Calculated properties

HfMn2Ga4 [I4/mmm] by r²SCAN => d ln M/d ln V 1.09, bulk modulus of elasticity 98.6 GPa
Zr2FeRu5B2 [P4/mbm] by r²SCAN => d ln M/d ln V 0.87, bulk modulus of elasticity 246 GPa
MnAl₂Si [P6₃/mmc] by r²SCAN => d ln M/d ln V 9.56, bulk modulus of elasticity 129 GPa
Hf₂MnFeIr₂Al₂ [P4̄m2] by r²SCAN => d ln M/d ln V 2.04, bulk modulus of elasticity 157 GPa
MnCu₂Au₂ [C2/m] by r²SCAN => d ln M/d ln V 0.29, bulk modulus of elasticity 142 GPa
La₅ZnSn₂ [I4/mcm] by r²SCAN => d ln M/d ln V 6.07, bulk modulus of elasticity 36.9 GPa
Eu₄LuSn₃S₁₂ [Pmc2₁] by r²SCAN => d ln M/d ln V 0.01, bulk modulus of elasticity 64.5 GPa
Ca₃Ni₂PdPt₆ [R3̄m] by r²SCAN => d ln M/d ln V 2.47, bulk modulus of elasticity 145 GPa
RhPt₂ [Immm] by r²SCAN => d ln M/d ln V 3.53, bulk modulus of elasticity 247 GPa
Y₁₀Sn₃Te₃ [P6̄2m] by r²SCAN => d ln M/d ln V 2.59, bulk modulus of elasticity 63.4 GPa
CaMnNiP2 [I-4m2] by r²SCAN => d ln M/d ln V 0.60, bulk modulus of elasticity 80.6 GPa
Mn₈Sn₂B₃ [Pmmn] by r²SCAN => d ln M/d ln V 0.82, bulk modulus of elasticity 107 GPa
CoRh₂Se₄ [C2/m] by r²SCAN => d ln M/d ln V 0.54, bulk modulus of elasticity 80.4 GPa
FeCu5Al2 [P4/mmm] by r²SCAN => d ln M/d ln V 0.82, bulk modulus of elasticity 148 GPa
La2Mn3RhP4 [P-4m2] by r²SCAN => d ln M/d ln V 0.49, bulk modulus of elasticity 73.2 GPa
Ti₃MoCo₂ [P4/mmm] by r²SCAN => d ln M/d ln V 2.38
Y₂FeIr₃ [R3̄m] by r²SCAN => d ln M/d ln V 0.82, bulk modulus of elasticity 178 GPa
MnIr₇ [Fm3̄m] by r²SCAN => d ln M/d ln V 0.82, bulk modulus of elasticity 333 GPa
YbSe₂ [P4/nmm] by r²SCAN => d ln M/d ln V -0.22, bulk modulus of elasticity 65.2 GPa
CaFe4Sb12 [Im-3] by r²SCAN => d ln M/d ln V 3.78, bulk modulus of elasticity 73.3 GPa [experiment: bulk modulus 87 GPa (filled skutterudite, 300 K, high-pressure synchrotron powder XRD)]
EuCuSb [P6₃/mmc] by r²SCAN => d ln M/d ln V 0.02, bulk modulus of elasticity 52.7 GPa
YCoSb₂ [P4/nmm] by r²SCAN => d ln M/d ln V 1.26, bulk modulus of elasticity 76.7 GPa
Mn₄Ir₂GaSi [P4̄m2] by r²SCAN => d ln M/d ln V 0.97, bulk modulus of elasticity 164 GPa
Sc₆CoSn₂ [P6̄2m] by r²SCAN => d ln M/d ln V 0.79, bulk modulus of elasticity 76.1 GPa